Computed values

| crystal | space group | method | formation energy from the elements [eV atom⁻¹] | measured |
|---|---|---|---|---|
| Sr$_{3}$MgN | #221 | optB88-vdW | -0.42 | - |
| Sc2HfTi3N6 | C2/m | r2SCAN meta-GGA | -2.02 | - |
| monoclinic Rb3Pm2DyTe6 | C2/m, No. 12 | r2SCAN+rVV10 | -1.66 | - |
| Ca$_{3}$ZnGa$_{3}$Ge$_{2}$ | #189 | r2SCAN meta-GGA | -0.54 | - |
| Nb8InC4 | C2/m | r2SCAN meta-GGA | -0.53 | - |
| Rb$_{2}$CeSc$_{2}$S$_{6}$ | #12 | r2SCAN+rVV10 | -2.03 | - |
| NaTlCd$_{2}$O$_{4}$ | #139 | r2SCAN meta-GGA | -1.22 | - |
| C16H16Au2Cl4CuN10 | C2/m | r2SCAN+rVV10 | 0.04 | - |
| Pd$_{3}$Au$_{3}$Zn$_{2}$Al$_{4}$ | #164 | r2SCAN meta-GGA | -0.55 | - |
| cubic perovskite KNbO$_{3}$ | - | revPBE+D3 | -2.47 | KNbO3 (orthorhombic perovskite, Amm2): formation enthalpy -1336 kJ/mol (powder, 298 K, oxide melt solution calorimetry with thermochemical cycle) |
| BaRh3BAs | Cmcm | r2SCAN meta-GGA | -0.59 | - |
| Nb$_{2}$WRh$_{9}$ | #123 | r2SCAN meta-GGA | -0.47 | - |
| Ta6NbRu | I4/mmm | r2SCAN meta-GGA | -0.17 | - |
| Ca2AlTaO6 | Fm-3m | r2SCAN meta-GGA | -3.31 | - |
| Tl$_{2}$Te$_{2}$O$_{7}$ | #74 | r2SCAN meta-GGA | -0.91 | - |
| Rb$_{2}$NiSnBr$_{6}$ | #225 | r2SCAN+U+rVV10 | -1.23 | - |